Calculated properties

La2BiSb in P4/mmm / DFT (PBEsol) / average volume per atom 34 Å^3/atom
MoNb5TaTi in R3m, no. 160 / r2SCAN+rVV10 / average volume per atom 17 Å^3/atom
Ni21U2B6 in Fm-3m, no. 225 / DFT (r2SCAN) / average volume per atom 10 Å^3/atom [expt.: volume 10.40 Å³/atom (diffraction)]
Ti2Fe2BaO8 in C2/m, no. 12 / r2SCAN+U / average volume per atom 12 Å^3/atom